With r2SCAN+rVV10, we obtain for ScLaO3 (Pnma) a calculated band gap E_g with spin–orbit coupling (SOC) of 4.49 eV. Experimentally, it has a band gap of 6.0 eV (onset of optical conductivity).